Calculated properties

r²SCAN gives ZrRhGe2 (Pbam, #55) a mean atomic volume of 16.5 Å³ per atom. In the lab, ZrRhGe2 (Pbam) shows a volume of 16.56 Å³/atom (diffraction).
DFT-LDA predicts that In2GaNSb2 (P3m1, #156) has a mean atomic volume of 25.0 Å³ per atom.